Simulation summary

orthorhombic AsLi2NaO4 (Pmn21) | DFT-r2SCAN | atomic volume: 11.4 Å^3/atom
tetragonal Ba3PbS4 (P4/mmm) | BEEF-vdW | atomic volume: 32.2 Å^3/atom
FeNbF6 (Fm-3m), at 1.5 GPa | DFT-r2SCAN | atomic volume: 15.7 Å^3/atom; vs observed: FeNbF6 (R-3) at ambient pressure: volume 14.92 Å³/atom (diffraction)
trigonal BaEu2I6 (P-31m) | r²SCAN+rVV10 | atomic volume: 47.5 Å^3/atom
orthorhombic PbS3Zr (Pnma) | DFT-r2SCAN | atomic volume: 24.6 Å^3/atom; vs observed: volume 23.63 Å³/atom (diffraction)
WGe2 (I4/mmm) | WC | atomic volume: 15.0 Å^3/atom
MgLa3N (Pmmm) | DFT-PBEsol | atomic volume: 26.8 Å^3/atom
cubic AuCaGaLa (F-43m) | DFT-PBEsol | atomic volume: 24.6 Å^3/atom
rock-salt ZnO (Fm-3m), +0.75% biaxial strain in the (110) plane | PET-OMAD-S (machine-learned potential) | atomic volume: 9.8 Å^3/atom; vs observed: unstrained ZnO (P63mc): volume 11.90 Å³/atom (298 K, diffraction)
Pd2Pt9In (P4/mmm) | DFT-r2SCAN | atomic volume: 15.5 Å^3/atom
MoPtNi2 (I-4m2) | EAM (force field) | atomic volume: 12.9 Å^3/atom
orthorhombic GeInPd6 (Fmmm) | DFT-PBEsol | atomic volume: 15.1 Å^3/atom
orthorhombic PRhZr2 (Amm2) | DFT-r2SCAN | atomic volume: 17.7 Å^3/atom
orthorhombic Ca2Ga2O5 (Pnma) | DFT-HSE06 | atomic volume: 12.1 Å^3/atom
TaPd6Cu5 (Cmmm) | DFT-r2SCAN | atomic volume: 13.7 Å^3/atom
orthorhombic F5Li2Tl (Cmcm) | DFT-r2SCAN | atomic volume: 13.4 Å^3/atom
monoclinic In7La3Ni4 (C2/m) | DFT-r2SCAN | atomic volume: 21.7 Å^3/atom
rhombohedral C3Hf2OZr2 (R-3m), at 5 GPa | MACE-MPA-0 (machine-learned potential) | atomic volume: 12.4 Å^3/atom
MnP-type tungsten monophosphide | DFT-r2SCAN | atomic volume: 14.6 Å^3/atom; vs observed: volume 14.39 Å³/atom (diffraction)
rhombohedral AlInO3 (R3c), -0.5% biaxial strain in the (0001) plane | SCAN | atomic volume: 10.1 Å^3/atom
trigonal Al3AsInSb3 (P3m1), +1% biaxial strain in the (11-20) plane | DFT-HSE06 | atomic volume: 29.4 Å^3/atom
Cu2SnSe2S (Cc) | DFT-r2SCAN | atomic volume: 22.1 Å^3/atom
tetragonal Ba5OSb2Te (P4/mmm) | MACE-MPA-0 (machine-learned potential) | atomic volume: 39.4 Å^3/atom
orthorhombic Ca2F5NSr2 (Immm) | r²SCAN+rVV10 | atomic volume: 16.2 Å^3/atom
rhombohedral Ca3CdNi8 (R3m), at 5 GPa | PET-OMat-S (machine-learned potential) | atomic volume: 14.3 Å^3/atom
monoclinic TaF3 (tantalum(III) fluoride) (C2/m) | r²SCAN+rVV10 | atomic volume: 12.6 Å^3/atom
Hf3TaNb2C6 (C2/m) | DFT-PBEsol | atomic volume: 11.5 Å^3/atom
monoclinic ordered PbSi3.5Ge0.5 (Cm) | DFT-PBEsol | atomic volume: 23.4 Å^3/atom
hexagonal Ge2MnZr6 (P-62m) | DFT-r2SCAN | atomic volume: 20.2 Å^3/atom
rhombohedral Br4GeMg (R-3m) | r²SCAN+rVV10 | atomic volume: 27.8 Å^3/atom
monoclinic Al19Co6 (C2/m) | DFT-r2SCAN | atomic volume: 14.2 Å^3/atom
orthorhombic N2PTi4 (Cmcm) | DFT-r2SCAN | atomic volume: 11.8 Å^3/atom